Simulation summary

When Sc4FeRh3 (100) in I4/mmm (4.5 Å thick film) is calculated with PBEsol+DMFT, the electronic specific heat coefficient Cel/T is 84.96 mJ/(mol K²). We ran r2SCAN on Sc2AgGa3 in Pmm2 and found that its distance to the convex hull is 7 meV/atom, its cohesion energy is 3.79 eV/atom, its DOS at EF is 0.51 per eV per atom, its unrenormalized Sommerfeld coefficient γ0 is 7.20 mJ/(mol K²) and its crystallographic density Dx is 6.26 g/cm³. When Ag2CuAl in P4mm is calculated with r2SCAN, the distance to the convex hull is 69 meV/atom, the cohesion energy is 3.36 eV/atom, the DOS at EF is 0.24 per eV per atom, the unrenormalized Sommerfeld coefficient γ0 is 2.28 mJ/(mol K²) and the crystallographic density Dx is 8.40 g/cm³. We ran PBEsol+DMFT on Co7Cu in Fm-3m and found that its electronic specific heat coefficient Cel/T is 192.40 mJ/(mol K²). When BaPdSi in P2_13 is calculated with r2SCAN, the distance to the convex hull is 0.0 meV/atom, the cohesion energy is 4.41 eV/atom, the DOS at EF is 0.22 per eV per atom, the unrenormalized Sommerfeld coefficient γ0 is 1.56 mJ/(mol K²) and the crystallographic density Dx is 6.00 g/cm³. When Sr3In2Sn2 in Immm is calculated with r2SCAN, the distance to the convex hull is 30 meV/atom, the cohesion energy is 3.08 eV/atom, the DOS at EF is 0.27 per eV per atom, the unrenormalized Sommerfeld coefficient γ0 is 4.48 mJ/(mol K²), the crystallographic density Dx is 5.07 g/cm³ and the formation energy per atom including spin-orbit coupling is -0.695 eV/atom. When Nb2Mn3Ge in P6_3/mmc is calculated with PBEsol+DMFT, the electronic specific heat coefficient Cel/T is 81.06 mJ/(mol K²). When BaRh12P6 in R-3m is calculated with r2SCAN, the distance to the convex hull is 77 meV/atom, the cohesion energy is 5.38 eV/atom, the DOS at EF is 0.54 per eV per atom, the unrenormalized Sommerfeld coefficient γ0 is 23.9 mJ/(mol K²) and the crystallographic density Dx is 8.82 g/cm³. When amorphous As26Ge26Ga17Se31 is calculated with r2SCAN+rVV10 (remark: a learned potential made the glass), the phonon contribution to the entropy at 300 K is 4.49 k_B per atom and the ZPE is 28.8 meV/atom. We ran r2SCAN on ZrTe2 in C2/m and found that its lowest zone-center optical phonon frequency (negative if imaginary) is 41.95 cm⁻¹, its mean coefficient of linear thermal expansion at T = 300 K is 13.49 ppm/K, its Grüneisen γ(300 K) is 1.030, its Cp at 300 K is 73.92 J/(mol K) and its 298.15 K entropy is 130.98 J/(mol K). Experiment gives ZrTe2 (P-3m1) a heat capacity of 74.1 J/(mol K) (298.15 K, low-temperature calorimetry) and a standard entropy of 124.2 J/(mol K) (298.15 K, low-temperature calorimetry). We ran r2SCAN on MgZn in Pm-3m and found that its distance to the convex hull is 55 meV/atom, its cohesion energy is 1.66 eV/atom, its DOS at EF is 0.29 per eV per atom, its unrenormalized Sommerfeld coefficient γ0 is 1.36 mJ/(mol K²) and its crystallographic density Dx is 4.29 g/cm³. When Ta2W3Ti2 in R-3m (on the lattice of Ta2W3Mo2) is calculated with PBEsol+DMFT, the electronic specific heat coefficient Cel/T is 24.241 mJ/(mol K²). We ran PBEsol+DMFT on Ru2CoNi2 in C2/m and found that its electronic specific heat coefficient Cel/T is 58.05 mJ/(mol K²). We ran r2SCAN on Ca2Ag3Sn2 in C2/m and found that its distance to the convex hull is 84 meV/atom, its cohesion energy is 3.16 eV/atom, its DOS at EF is 0.25 per eV per atom, its unrenormalized Sommerfeld coefficient γ0 is 4.06 mJ/(mol K²), its crystallographic density Dx is 6.34 g/cm³ and its formation energy per atom including spin-orbit coupling is -0.401 eV/atom. When Zn3GaB6PO12 in R3m is calculated with r2SCAN, the vibrational entropy S_vib at T = 50 K is 12 J/(mol K), the vibrational entropy S_vib at T = 100 K is 55 J/(mol K), the vibrational entropy S_vib at T = 200 K is 168 J/(mol K), the vibrational entropy S_vib at T = 298 K is 278 J/(mol K), the vibrational entropy S_vib at T = 600 K is 564 J/(mol K) and the vibrational entropy S_vib at T = 1000 K is 823 J/(mol K). When TaRuCoGa in F-43m (-2% biaxial strain parallel to (111)) is calculated with PBEsol+DMFT, the electronic specific heat coefficient Cel/T is 16.716 mJ/(mol K²).